[r2SCAN + spin-orbit coupling] WSrO4 (space group P4/nbm), valence-band holes: Seebeck coefficient at 600 K (doping 1e+18 per cm³) = 856 μV/K, Seebeck coefficient at 600 K (doping 1e+19 per cm³) = 658 μV/K, Seebeck coefficient at 600 K (doping 1e+20 per cm³) = 460 μV/K, Seebeck coefficient at 600 K (doping 1e+21 per cm³) = 260 μV/K
[HSE06 hybrid DFT] CsLaW2O8 (space group C2/c): calculated band gap = 5.41 eV
[r2SCAN meta-GGA] Mg2K2Ge2O7 (space group P-31m): electron density of states mass = 0.42 m_e, effective density of conduction states at 300 K = 6.8e+18 per cm³, distance to the next conduction band = 2.50 eV, hole mass = 3.4 m_e, hole density of states mass = 6.1 m_e, effective density of valence states at 300 K = 3.8e+20 per cm³
[DFT (PBEsol)] FeNiCo2Ge8 (space group Immm): density of states within about 0.4 eV of the Fermi level = 0.491 states/eV per atom, shear modulus (Hill average) = 48.96 GPa, Young's modulus (Hill average) = 129.1 GPa, highest zone-centre vibration of the computed cell = 357.2 cm⁻¹, Poisson's ratio (Hill average) = 0.319, longitudinal speed of sound in a polycrystal = 5.185 km/s
[r2SCAN+U shifted to the HSE06 gap] AlFe2YSr2O7 (space group Ima2): refractive index at long wavelengths = 1.96, electronic permittivity = 3.83, refractive index at 589 nm = 2.02, birefringence at long wavelengths = 0.022, birefringence at 589 nm = 0.041, onset of direct absorption at 1 per μm = 2.71 eV
[TASK] ScGa3Zn2O8 (space group R-3m): calculated band gap = 4.36 eV
[r2SCAN+U] Li3CrO4 (space group P212121): shear modulus = 32.3 GPa, Young's modulus = 83.4 GPa, Poisson ratio = 0.29, density = 2.67 g/cm³, hydrostatic bulk modulus = 65.3 GPa, universal anisotropy index = 0.31
[r2SCAN meta-GGA] ZnFe3Sb8 (space group P2/m): energy of formation = 0.09 eV per atom
[HSE06 + spin-orbit coupling] PtLi8O6 (space group R-3), conduction-band electrons: Seebeck coefficient at 900 K (doping 1e+18 per cm³) = -819 μV/K, Seebeck coefficient at 900 K (doping 1e+19 per cm³) = -621 μV/K, Seebeck coefficient at 900 K (doping 1e+20 per cm³) = -422 μV/K, Seebeck coefficient at 900 K (doping 1e+21 per cm³) = -223 μV/K
[r2SCAN meta-GGA] RhMgGe (space group P4/nmm): resistivity at 300 K of a square wire 8 nm wide in r2SCAN = 40.1 μΩ cm
[HSE06 + spin-orbit coupling] Sn2Ta2O7 (space group Fd-3m), holes (remark: The holes are so heavy that they may hop rather than move in bands, which the calculation assumes): Seebeck coefficient at 600 K (doping 1e+18 per cm³) = 827 μV/K, Seebeck coefficient at 600 K (doping 1e+19 per cm³) = 628 μV/K, Seebeck coefficient at 600 K (doping 1e+20 per cm³) = 430 μV/K, Seebeck coefficient at 600 K (doping 1e+21 per cm³) = 229 μV/K
[r2SCAN meta-GGA] Mo3N2 (space group R-3m): field gradient Vzz (N) = 0.61 ×10²¹ V/m², field gradient's asymmetry (N) = 0.00, quadrupole coupling size (N) = 0.301 MHz, highest NQR line (N) = 0.226 MHz
[r2SCAN+rVV10] K2PbSnBr6 (space group R3), 119Sn Mössbauer spectrum: isomer shift against CaSnO3 or SnO2 (Sn) = 4.16 mm/s, quadrupole splitting (Sn) = -0.01 mm/s, field gradient Vzz (Sn) = 0.145 ×10²¹ V/m², field gradient's asymmetry (Sn) = 0.00
[r2SCAN meta-GGA] AlNi6W(113) (space group P4/mmm), treated as non-magnetic: work function = 4.83 eV
[r2SCAN meta-GGA] Ba3BO3As(0001) (space group P63/mmc), terminated by half a layer of As over Ba, from the bulk band edges: surface ionization energy = 4.56 eV
[r2SCAN with HSE06 band edges] Cu2BiLaO2S2 (space group P4mm), N incorporated on the S sublattice (N_S), Wyckoff site 1a, (x, y, z) = (0, 0, 0.51), atomic chemical potentials minimizing the defect formation energy: formation energy with Fermi level at valence band top (charge +1) = 2.73 eV, formation energy with Fermi level at valence band top (charge 0) = 3.23 eV, formation energy with Fermi level at valence band top (charge -1) = 3.93 eV
[r2SCAN meta-GGA] Zn5Zr4Sc (space group P4/mmm): reflectance (450 nm) = 50 %, reflectance (550 nm) = 56 %, reflectance (633 nm) = 54 %, reflectance (650 nm) = 54 %
[r2SCAN and HSE06] AgRuF5 (space group C2/c): electronic permittivity = 2.81, ionic permittivity = 2.28, refractive index = 1.68, birefringence = 0.118, reflectance below the gap = 0.064, electronic polarisability = 10.1 Å³ per formula unit
[r2SCAN meta-GGA] Mg2AgF5 (space group Cmcm): net moment = 0.00 μB per atom
[r2SCAN+rVV10] Ca8AsP3Br4 (space group R-3m): electrons per atom (filled shells, As 4s) = 1.8, band centre from the valence band top (filled shells, As 4s) = -9.02 eV, electrons per atom (filled shells, As 4p) = 5.0, band centre from the valence band top (filled shells, As 4p) = -0.78 eV, electrons per atom (filled shells, P 3p) = 5.0, band centre from the valence band top (filled shells, P 3p) = -0.90 eV
[PET-OMat-S (machine-learned potential)] Pt3Rh (space group Pm-3m), +1.2% (001) biaxial strain: lowest optical phonon at the zone centre (negative if imaginary) = 111.4 cm⁻¹
[r2SCAN meta-GGA] PtRhFe2 (space group Pmmm): calculated band gap = 0.00 eV
[PET-MAD-S 1.6 (machine-learned potential)] calcite-type ZnCO3, under 4.5 GPa pressure: volume = 9.0 Å³ per atom [experimental value: ZnCO3 (R-3c) at ambient pressure: volume = 9.39 Å³/atom (diffraction)]
[r2SCAN shifted to the HSE06 gap] CsNdO2 (space group P63/mmc) (remark: 4f levels left out): onset of direct absorption at 1 per μm = 4.37 eV, calculated onset above band gap = 0.12 eV, onset of direct absorption at 10 per μm = 5.27 eV, direct absorption at 589 nm = 0.00 per μm, efficiency of an ideal solar cell 0.5 μm thick by direct absorption = 0.0 %
[r2SCAN meta-GGA] Al6Be4O12S (space group I-43m): net moment = 0.00 μB per atom
[DFT (PBEsol)] GeSe2O6 (space group P21/c), -1% (100) biaxial strain (remark: without LO-TO splitting): top optical phonon = 811 cm⁻¹
[r2SCAN meta-GGA] AgPt2V (space group P4/mmm): Curie Weiss temperature = -368 K
[HSE06 hybrid DFT] sulvanite-type VCu3Se4, Cu self-interstitial (Cu_i): transition level above valence band (+1/0) = 0.81 eV, transition level below conduction band (+1/0) = 0.92 eV, transition level above valence band (0/-1) = 1.05 eV, transition level below conduction band (0/-1) = 0.68 eV
[PBEsol+SOC] GaNiPtCu (space group P4/nmm): calculated band gap = 0.00 eV
[MS2] AlAs (space group P42/mnm) (remark: doubtful: it includes the strain energy of another functional's geometry): energy of formation = -0.52 eV per atom [experimental value: AlAs (F-43m): formation enthalpy = -27 kcal/mol]
[r2SCAN meta-GGA] Sn3MgSr3 (space group C2/m): elastic constant (C44) = 29.3 GPa, elastic constant (C55) = 28.1 GPa, elastic constant (C66) = 25.9 GPa, elastic constant (C15) = -1.6 GPa, elastic constant (C25) = 2.5 GPa, elastic constant (C35) = -1.5 GPa
[SCAN] epsilon-TaN (space group P-62m): density of states within about 0.2 eV of the Fermi level = 0.089 states/eV per atom